## trigonal AgMgAlCl₆ (space group P312)
r²SCAN+rVV10 results
formation energy: -1.7 eV/atom

## tetragonal Ac₂TiO₂N₂ (space group I4/mmm)
r²SCANh results
formation energy: -2.5 eV/atom

## HgZnS2 (space group R3m), +2% biaxial strain in the (0001) plane
GLLB-SC results
calculated min. direct gap: 1.137 eV

## tetragonal cesium hexabromobismuthate(III) (Cs₃BiBr₆) (space group P4₂/m)
DD-RSH-CAM with spin-orbit coupling results
calculated minimum direct energy gap less the fundamental gap with the dielectric-dependent range-separated hybrid DD-RSH-CAM: 0.10 eV

## trigonal Li₂Ge(CN₂)₂ (space group P3̄m1)
r²SCAN+rVV10 results
mean atomic volume: 12 Å³/atom

## rhombohedral Li₅Nd₂Zn₃Sb₆ (space group R3m)
r²SCAN results
theoretical density: 5.33 g/cm^3
E_hull (compound itself excluded from the hull): 36 meV atom⁻¹
DOS(EF): 0.22 per eV per atom

## cubic ordered AlAs₀.₂₅P₀.₇₅ (space group P4̄3m)
GGA-PBEsol results
incompressibility: 83 GPa

## orthorhombic Sr₂VO₃Br (space group Pmmn)
r²SCAN+U+rVV10 results
theoretical density: 5.04 g/cm^3
E_hull (compound itself excluded from the hull): -8 meV atom⁻¹

## rhombohedral aluminium orthoborate (AlBO₃) (space group R3̄c)
r²SCAN results
theoretical density: 4.04 g/cm^3
E_hull (compound itself excluded from the hull): 1003 meV atom⁻¹
cohesive energy Ec: 5.62 eV/atom

## monoclinic Hg₃ZrTe₂Br₆ (space group P2₁/c)
r²SCAN+rVV10 results
theoretical density: 6.00 g/cm^3
E_hull (compound itself excluded from the hull): -19 meV atom⁻¹
cohesive energy Ec: 2.76 eV/atom

## trigonal Tl₂SnP₂S₆ (space group P3̄)
rev-vdW-DF2 results
theoretical density: 4.82 g/cm^3

## bcc elemental iron (space group Im3̄m)
EAM (force field) results
mean atomic volume: 12 Å³/atom
experiment: volume 11.64 Å³/atom (10 K, diffraction)

## triclinic Na₃MnNbO₅ (space group P1̄)
r²SCAN+U results
theoretical density: 4.22 g/cm^3
E_hull (compound itself excluded from the hull): 28 meV atom⁻¹

## tetragonal double perovskite Sr₂GaSbO₆
r²SCAN results
theoretical density: 6.30 g/cm^3
E_hull (compound itself excluded from the hull): -18 meV atom⁻¹
cohesive energy Ec: 5.07 eV/atom
experiment: density 6.22 g/cm³ (tetragonal)

## monoclinic bismuth nickel manganese oxide (Bi₂NiMnO₆) (space group P2₁/c)
r²SCAN+U fit to orders results
magnon bandwidth W from a fit to the energies of magnetic configurations: 99 meV
Curie-Weiss temperature from energy mapping: 200 K
spin wave stiffness coefficient from exchange constants fitted to spin configurations: 89 meV Å²
experiment: Bi2NiMnO6 (monoclinic double perovskite, C2): Curie-Weiss temperature 140 K (ceramic, approximate, at 10 kOe)

## defect chalcopyrite cadmium indium telluride
a learned potential, at 300 K with vibrations, on a structure that the potential relaxed and DFT didn't results
MLIP atomic volume at 300 K with phonon contributions: 34.53 Å³/atom
experiment: volume 34.10 Å³/atom (diffraction)